Computed values

Calculations on an O vacancy in CaZrV$_{2}$O$_{8}$ (calcium zirconium vanadium oxide) (No. 119) (site 8i at 0.32 0 0.06) with DFT-HSE06 (remark: further charges may be stable) yield a (+2/+1) defect level above the top of the valence band of 2.73 eV and a (+2/+1) defect level below the bottom of the conduction band of 1.25 eV. Calculations on Cu$_{3}$S$_{2}$ (copper sulfide) (No. 8) with DFT-r2SCAN yield a mean Bader basin volume V$_{Bader}$ of Cu of 12.9 Å^3 and a mean Bader basin volume V$_{Bader}$ of S of 20.7 Å^3. Calculations on an YNi$_{3}$/gallium nitride (000-1) stack with r2SCAN with HSE06 band edges (remark: this method failed its lab check) yield a Schottky barrier to the conduction band of 0.84 eV and a Schottky barrier to the valence band of 2.31 eV. Calculations on KTcF$_{8}$ (potassium technetium fluoride) (No. 129) with DFT-r2SCAN yield a mean Bader basin volume V$_{Bader}$ of K of 19.6 Å^3, a mean Bader basin volume V$_{Bader}$ of Tc of 7.4 Å^3 and a mean Bader basin volume V$_{Bader}$ of F of 13.0 Å^3. Calculations on In on Cd's site in MgCdSe2 (P3m1) with DFT-HSE06 (remark: further charges may be stable) yield a (+1/0) defect level above the top of the valence band of 2.33 eV and a (+1/0) defect level below the bottom of the conduction band of 0.04 eV. With DFT-r2SCAN, we obtain for CuMgTi(PO$_{4}$)$_{3}$ (No. 161) a G of 65.4 GPa, a modulus of elasticity of 169 GPa, a Poisson's ratio of 0.29, a ρ of 3.29 g/cc, a modulus of hydrostatic compression of 135 GPa and an elastic anisotropy index Aᵁ of 0.06. Calculations on hcp Co with r2SCAN, at 300 K with vibrations yield an atomic volume of 11 Å^3/atom. When it is measured, the volume is 11.08 Å³/atom (diffraction). Calculations on GdPuCl6 (C2) with r2SCAN+rVV10 yield a density of states effective mass for electrons of 18 m0, an effective DOS N$_{c}$ (T = 300 K) of 2e+21 per cm³, a gap to the next-higher conduction band in the same spin channel of 0.04 eV, an opposite-spin CB edge relative to the overall CB minimum of 1.47 eV, a valence band DOS mass of 21 m0 and a VB effective density of states at room temperature of 2.4e+21 per cm³. With DFT-r2SCAN, we obtain for Ca$_{4}$AlTi$_{3}$Si$_{4}$O$_{19}$F (No. 2) an electron effective mass along b of 0.79 m0 and an electron effective mass at 6° from the normal to the bc plane of 8.3 m0. With r2SCAN with HSE06 band edges, we obtain for Li-site Mg in Li$_{4}$SeO$_{5}$ (No. 15) (site 8f at 0.2 0.34 0.15) a zero-phonon line for hole capture in charge state 0 of 3.44 eV, a relaxation energy for hole capture in charge state 0 of 1.88 eV, a mean phonon energy ħω for hole capture at q = 0 of 62 meV, a lower limit of the Huang-Rhys parameter for hole capture at q = 0 of 30.2, a ΔE$_{b}$ (classical, nonradiative hole capture, q = 0) of 0.33 eV and a PL band maximum ħω_max for radiative capture of a VBM hole in charge state 0 of 1.56 eV. Calculations on ThCr2Si2-type TlCo$_{2}$Se$_{2}$ (No. 139) with DFT-r2SCAN yield a band gap pressure coefficient of 4.5 meV/GPa, a calculated dE_g/d ln V of -0.20 eV, a calculated direct-gap volume deformation potential a$_{V}$ of 0.18 eV, a logarithmic volume derivative of the magnetic moment of 0.34 and a modulus of hydrostatic compression of 44.2 GPa. With PBE0, we obtain for half-Heusler GdPdBi a G (polycrystalline average) of 42.8 GPa, an E (polycrystalline average) of 110 GPa, an effective isotropic Poisson ratio of 0.283, an elastic stiffness constant C$_{11}$ of 139 GPa, an elastic stiffness constant C$_{12}$ of 57.4 GPa and an elastic stiffness constant C$_{13}$ of 57.4 GPa. Experiment gives GdPdBi (F-43m) a Young's modulus of 102 GPa (half-Heusler, polycrystal, spark plasma sintered, PEM).